Computed values

Compound; Space group; Case; Functional; Formation energy [eV/atom]; measured
O3-NaCoO2; R-3m; -; PBEsol; -1.39; -
ordered Sr0.5Ca0.5I0.5Br1.5; P2_1, no. 4; -; r²SCAN+rVV10; -2.23; -
AgGaCl5; C2, no. 5; -; r²SCAN+rVV10; -1.02; -
Ca4Fe2Al2O11; C2; -; r2SCAN; -2.70; -
Co2PtCl6; P-3m1; -; r²SCAN+U; -0.79; -
KZnAs; P6_3/mmc, no. 194; -; PET-OMAD-S (machine-learned potential); -0.45; -
ordered Na0.5Li0.5TaO2; R3m, no. 160; -; r2SCAN; -2.48; -
W2TaC3; P-6m2, no. 187; -; r2SCAN; -0.26; -
Ca3Y5As4; P-3m1; no spin; r2SCAN; -1.16; -
MgF2; I4/mmm; -; HSE06; -3.58; MgF2 (P42/mnm): formation enthalpy -1124 kJ/mol (quoted CODATA key value)
Ag3TeI; Pmn21; -; r²SCAN+rVV10; -0.11; -
Li3MnScO5; C2/m, no. 12; -; r2SCAN; -2.60; -
ordered RbMg0.5Cd0.5H3; Fm-3m, no. 225; -; r2SCAN; -0.20; -
CaNb2O4; Pbcm, no. 57; -; r2SCAN; -2.91; -
LaBe2H7; Cm, no. 8; -; PBEsol; -0.31; -
LuRhH3; Pm-3m, no. 221; -; PBE; -0.49; -